First-principles data

Formula  Space group  Case  Method  Result  measured
W2ThSiC  Cmcm, orthorhombic  -  Eliashberg theory (on r²SCAN's linear response, with PBEsol's spin-orbit correction)  γ (r2SCAN, with SOC correction if any) 6.67 mJ/(mol K²); r2SCAN superconducting critical temperature from the anisotropic Eliashberg equations with any spin–orbit coupling (SOC) correction applied 0.5 K; electron-phonon mass enhancement parameter λ 0.42; T_c (isotropic Migdal–Eliashberg) 0.5 K; clean-limit λ_L (r2SCAN, SOC-corrected where applicable) 77 nm; intrinsic coherence length ξ_0 (r²SCAN, SOC-corrected where applicable) 774 nm  -
GeSe  P63/mmc  -  r²SCAN+rVV10  average volume per atom 22.4 Å³/atom  GeSe (Pnma): volume 22.91 Å³/atom (diffraction)
intermetallic MnCoGa  I4mm, tetragonal  double counting: fixed, kelvin: 600  r²SCAN+DMFT at 600 K with a fixed double counting, paramagnetic  E_g (DMFT, paramagnetic) 0.0 eV; largest PM-state long-lived site magnetic moment along one axis calculated with DMFT 3.16 μB; maximum instantaneous local moment along a single axis (DMFT) 3.41 μB  -
C10H6Ga2F4N4  C2/m, monoclinic  -1.5% uniaxial strain parallel to [001]  HSE06+D3(BJ)  calculated energy band gap 4.95 eV  -
intermetallic Ti5Co2Pd13  C2/m, monoclinic  u: 7.9, double counting: fixed, bands: pbesol, kelvin: 600  PBEsol+DMFT at 600 K with U = 7.9 eV and a fixed double counting  relative DMFT spectral weight of the magnetic ions at the poorer gap edge (taken as 0 for no gap or a gap set by a wide band) 0.00 %  -
sodium cadmium vanadium oxide (NaCdVO4)  Cmcm, orthorhombic  (100)-oriented surface, terminated by O over NaCdVO2, from the bulk band edges  HSE06  surface ionisation energy 7.56 eV  -
francium rubidium bromide (FrRb3Br4)  Cmmm, orthorhombic  -  PET-MAD-S 1.6 (machine-learned potential)  Hill-averaged shear modulus G_H 6.22 GPa; E_VRH 15.73 GPa; polycrystalline Poisson's ratio ν (Hill average) 0.264; polycrystalline longitudinal sound velocity 2.291 km/s; v_t (polycrystal) 1.297 km/s; Debye temperature from elastic constants 120.9 K  -
barium aluminum hydride (BaAl2H8)  R-3m, rhombohedral  -  r²SCAN shifted to the HSE06 gap  energy at which direct absorption first reaches 1 per micrometre 5.30 eV; calculated blueshift of the absorption onset from the bandgap 0.46 eV; energy at which direct absorption first reaches 10 per micrometre 5.46 eV; linear absorption coefficient (direct transitions, 589 nm) 0.00 per μm; maximum theoretical PV efficiency for a 0.5-micrometer-thick absorber (direct absorption only) 0.0 %  -
V2Ni8Pd  P-1  -  r2SCAN  E_f -0.09 eV atom⁻¹  -
Ba2Pt4InBi3  P-4m2  -  r²SCAN+rVV10  reflectivity at 450 nm 41 %; reflectivity at 550 nm 51 %; reflectivity at 633 nm 60 %; reflectivity at 650 nm 59 %  -
palladium fluoride (PdF3)  R-3c, rhombohedral  applied [1-100]–[11-20] shear of +5.4%  TASK  calculated energy band gap 0.00 eV  -
NaCl-type ScSe  -  -  r2SCAN  magnetic moment 0.00 Bohr magnetons per atom  -